First-principles data

When RbAuCl4 in C2/c is calculated with r2SCAN+rVV10, the theoretical E_g is 2.15 eV. In experiments on it, the optical gap is 2.37 eV (layered ABX4 type, monoclinic, powder absorption spectroscopy).